compound; symmetry; system; theory; remark; top zone-centre optical mode [1/cm]; experimental value
InGa2P2Sb; Cm; -; MACE-MPA-0 (machine-learned potential); without LO-TO splitting; 327; -
NbV4Ni; F-43m, No. 216; -; GGA-PBEsol; without LO-TO splitting; 404; -
Hf4RuAg3; P4/mmm, No. 123; -; GGA-PBEsol; without LO-TO splitting; 176; -
Cd3ZnS4; P-43m, No. 215; -; HSEsol; without LO-TO splitting; 308; -
PtNiGeSi; Pmm2; at 2.5 GPa; HSEsol; without LO-TO splitting; 421; -
Mg2ScWO6; P1, No. 1; -; r2SCAN+U; without LO-TO splitting; 792; -
SrZn2F6; P-31m; -; GGA-PBEsol; without LO-TO splitting; 438; -
Mo8SiGe3; P422, No. 89; -; GGA-PBEsol; without LO-TO splitting; 426; -
VWO2; R-3m; -; GGA-PBEsol; without LO-TO splitting; 607; -
Sr2AuSb; Fm-3m; -; GGA-PBEsol; without LO-TO splitting; 121; -
MgScHf; P4/nmm, No. 129; -; GGA-PBEsol; without LO-TO splitting; 250; -
YCrO3; C2/c, No. 15; -; r2SCAN+U; "has imaginary modes; without LO-TO splitting"; 746; -
W2Co; I4/mcm, No. 140; -; r²SCAN; without LO-TO splitting; 357; -
MnFe3; P6_3/mmc, No. 194; -; PET-OMat-S (machine-learned potential); without LO-TO splitting; 291; -
BeCN2; Cm, No. 8; -; r2SCAN+rVV10; without LO-TO splitting; 1620; -
Mo2IrSi3; P4/mmm, No. 123; biaxially strained by +2% in the (110) plane; r²SCAN; without LO-TO splitting; 361; -
CrFe3Se4; P-43m, No. 215; -; MACE-MPA-0 (machine-learned potential); without LO-TO splitting; 217; -
LiSr2CuO4; P4/mmm, No. 123; -; GGA-PBEsol; without LO-TO splitting; 587; -
Cu(HSeO3)2; P2_1/c, No. 14; -; r2SCAN+rVV10; without LO-TO splitting; 3009; -
elpasolite K2NaAlH6; -; -; r²SCAN; without LO-TO splitting; 1586; -
wurtzite ZnS; P6_3mc, No. 186; biaxially strained by +3% in the (11-20) plane; GGA-PBEsol; without LO-TO splitting; 314; unstrained ZnS (F-43m): highest zone-centre phonon 278 cm⁻¹ (at 16 K, by Raman scattering)
Bi2Se3; P-42_1c, No. 114; -; r²SCAN; without LO-TO splitting; 195; Bi2Se3 (rhombohedral, R-3m): highest zone-centre phonon 174 cm⁻¹ (Raman spectroscopy)
RbAgO2; Pmmm, No. 47; -; SevenNet-l3i5+D3(BJ) (machine-learned potential); without LO-TO splitting; 520; -
Ni5GeSi; P4/mmm, No. 123; -; HSE; without LO-TO splitting; 416; -
chalcopyrite ZnSnP2; I-42d; +1.6% uniaxial strain along [001]; HSE; without LO-TO splitting; 358; -
K2CdSnS4; I-4; -; optB88-vdW; without LO-TO splitting; 324; -
La5YAu4Ag2; I4mm; -; GGA-PBEsol; without LO-TO splitting; 132; -
Zr2CSi; Pmc2_1, No. 26; -; GGA-PBEsol; without LO-TO splitting; 454; -
CuSi; Immm, No. 71; P = 2.5 GPa; r²SCAN; without LO-TO splitting; 434; -
Ni4HgSb; C2/m, No. 12; -; GGA-PBEsol; without LO-TO splitting; 223; -
GaAl2P2Sb; I-4m2; +3% biaxial strain in the (001) plane; GGA-PBEsol; without LO-TO splitting; 391; -
Zr2CuAl; P4/mmm, No. 123; -; SevenNet-l3i5 (machine-learned potential); without LO-TO splitting; 300; -